DFT results

Calculations on SiC in P-4m2 with r²SCAN yield a density of states within about 0.2 eV of the Fermi energy of 0.231 states/eV per atom.

With LDA, we obtain for Ga2Bi2Te5 in P-3m1 a density of states within about 0.2 eV of the Fermi energy of 0.387 states/eV per atom.

With r²SCAN, we obtain for a (001)-oriented surface of MoZrSi in Pnma, #62 (12.3 Å film) a density of states within about 0.2 eV of the Fermi energy of 0.575 states/eV per atom.

In the lab, FePt (P4/mmm) shows a shear modulus of 90.5 GPa (293 K, electromagnetic acoustic resonance) and a Young's modulus of 237.2 GPa (293 K, electromagnetic acoustic resonance). With r²SCAN, we obtain for FePt in R3̄m, #166 a density of states within about 0.2 eV of the Fermi energy of 0.793 states/eV per atom, an average Fermi velocity of 4.513 10⁵ m/s, a spin polarization around the Fermi energy of -60.55 %, a shear modulus (VRH average) of 84.06 GPa, a Hill-averaged Young's modulus of 223.4 GPa and an elastic constant C11 of 354.5 GPa.

Calculations on a (101̄0)-oriented surface of IrTiSc in P6̄2m, #189 (9.4 Å film) with r²SCAN yield a density of states within about 0.2 eV of the Fermi energy of 1.117 states/eV per atom.

With HSE12, we obtain for HfCrC in P3m1 a density of states within about 0.2 eV of the Fermi energy of 0.246 states/eV per atom, a spin polarization around the Fermi energy of -68.88 % and a largest single-site spin moment (m_max) of 2.603 μB.

Calculations on the (11-20) surface of Hf3TiAs4 in P3m1 (9.3 Å film) with r²SCAN yield a density of states within about 0.2 eV of the Fermi energy of 0.546 states/eV per atom.

With TPSS, we obtain for Pd₂MgSrSi₂ in P3̄m1, #164 a density of states within about 0.2 eV of the Fermi energy of 0.413 states/eV per atom.